1. CaZnAl<sub>2</sub> (space group Cmcm): r2SCAN, from the optical spectrum ħω_p (Drude) 3.92 eV
2. TiMo<sub>2</sub>CN<sub>2</sub> (space group P-6m2): DFT-PBEsol (remark: without LO-TO splitting) highest Γ-point phonon frequency 692 1/cm
3. EuGa<sub>2</sub>H<sub>8</sub> (space group P-1): DFT-r2SCAN calculated density 4.01 g/cm³, energy relative to the most stable decomposition products 58 meV per atom, cohesion energy 2.60 eV/atom
4. CdBi2Se (space group R-3m): r2SCAN+rVV10 magnetic moment per atom 0.00 μB/atom
5. BeHfF6 (space group C2/c): DFT-r2SCAN calculated density 4.74 g/cm³, energy relative to the most stable decomposition products 3 meV per atom, cohesion energy 5.79 eV/atom
6. Co<sub>9</sub>Ni<sub>7</sub>H<sub>4</sub> (space group Cmmm): DFT-r2SCAN formation energy 0.01 eV/atom
7. MgZnO<sub>2</sub> (space group R-3m), (11-20) plane strained biaxially by +0.75%: DFT-PBEsol average volume per atom 9.6 Å³ per atom
8. LiInGeS<sub>4</sub> (space group Imma): r2SCAN+rVV10 calculated E<sub>gap</sub> 0.34 eV
9. Cd<sub>2</sub>SeS (space group P-4m2): DFT-PBE average volume per atom 27.9 Å³ per atom
10. Cs<sub>2</sub>AgSbCl<sub>6</sub> double perovskite: MACE-MPA-0 (machine-learned potential) average volume per atom 32.4 Å³ per atom [expt.: volume 30.32 Å³/atom (213 K, diffraction)]
11. Sc<sub>2</sub>GaAlN<sub>4</sub> (space group R3m): DFT (LDA) effective mass of electrons 0.36 m_e
12. sodalite-type Ca<sub>4</sub>Al<sub>6</sub>O<sub>13</sub>: DFT-r2SCAN magnetic moment per atom 0.00 μB/atom
13. fluorite-type SrCl<sub>2</sub> (space group Fm-3m): revPBE+D3 incompressibility 36 GPa [expt.: bulk modulus 33.5 GPa (fluorite, single crystal, 300 K, adiabatic, Hill average from single-crystal elastic constants, ultrasonic pulse)]
14. Gd<sub>2</sub>MgMnO<sub>6</sub> (space group P2<sub>1</sub>/c): DFT-PBE magnetic moment per atom 0.00 μB/atom
15. BaSr<sub>2</sub>Sn<sub>3</sub>O<sub>9</sub> (space group P4/mmm): AM05 formation energy -2.28 eV/atom
16. CsCdScSe<sub>3</sub> (space group Cmcm): DFT-r2SCAN magnetic moment per atom 0.00 μB/atom
17. K<sub>2</sub>Cr<sub>4</sub>O<sub>13</sub> (space group C2): DFT-r2SCAN average volume per atom 17.6 Å³ per atom [expt.: K2Cr4O13 (Pc): volume 15.71 Å³/atom (173 K, diffraction)]
18. ZnInAlSe4 (space group I-4): r2SCAN+rVV10 average volume per atom 25.5 Å³ per atom
19. TaOs<sub>3</sub> (space group P6<sub>3</sub>/mmc): DFT-PBE average volume per atom 15.2 Å³ per atom
20. LaPI (space group C2/m): r2SCAN+rVV10 formation energy -1.55 eV/atom
21. FeNi<sub>2</sub>Si<sub>2</sub> (space group P-3m1): DFT-r2SCAN average volume per atom 12.1 Å³ per atom
22. ε-HfH2 (space group I4/mmm), -1.6% biaxial strain in the (001) plane: DFT-PBEsol phonon-limited in-plane resistivity ρ<sub>ab</sub> at 300 K 16.37 μΩ cm, 300 K lattice-scattering resistivity along c 15.59 μΩ cm, electron-phonon coupling strength λ 0.257, electron MFP at 300 K 12.23 nm
23. pyrite-type CdSe<sub>2</sub>: r2SCAN, of the electrons alone, at long wavelengths birefringence magnitude 0.000, refractive index (RI) 2.984
24. L21 Ru<sub>2</sub>MnSi: DFT-r2SCAN incompressibility 258 GPa